crystal & space group & system & method & remark & result & measured \\
\hline
monoclinic LaZn9Ga3 & #12 & - & r²SCAN & - & states at the Fermi level per eV per atom of its element (La 5d) 0.51; states at the Fermi level per eV per atom of its element (La 4f) 0.14; states at the Fermi level per eV per atom of its element (Zn 3d) 0.008; states at the Fermi level per eV per atom of its element (Ga 4s) 0.074; states at the Fermi level per eV per atom of its element (Ga 4p) 0.24 & - \\
tetragonal Nb4FeP & #124 & - & r²SCAN & - & volume 15.8 Å³/atom & - \\
CsYZnSe3 & Cmcm & - & r2SCAN0 & - & volume 30.5 Å³/atom & volume = 29.82 Å³/atom (153 K, diffraction) \\
orthorhombic Fr2TiF5 & #47 & - & r2SCAN+U & - & energy above hull 0.0 meV/atom; density 5.16 g/cm³; formation energy with spin-orbit coupling -3.377 eV/atom & - \\
triclinic CsNaSiS3 & #2 & - & r2SCAN+rVV10 & - & energy above hull 13 meV/atom; cohesive energy 3.92 eV/atom; density 2.84 g/cm³ & - \\
monoclinic TaS3 & P21/m & - & r2SCAN+rVV10 & - & mean Bader basin volume (Ta) 11.6 Å³; mean Bader basin volume (S) 21.1 Å³ & - \\
TaMo2 & P-3m1 & - & r²SCAN & - & nearest neighbours (Ta–Mo) 2.75 Å; nearest neighbours (Mo–Mo) 2.76 Å & - \\
monoclinic Cu2CdSnSe3S & #8 & free holes & r2SCAN+SOC & The undoped crystal's own electrons and holes change the coefficient by 10 μV/K or more up to 10¹⁹ per cm³ at 300 K, up to 10²⁰ at 600 K and up to 10²⁰ at 900 K, and the second set's often at heavier doping and lower temperature too. Those values, of which some even have their sign reversed, hang on the gap, and on giving electrons and holes the same relaxation time. r2SCAN usually makes a gap too narrow. HSE06 gives these bands a gap of 0.71 eV & highest power factor over relaxation time (with a coefficient of at least 100 microvolt per K, 300 K) 14 ×10¹⁰ W/(m K² s) & - \\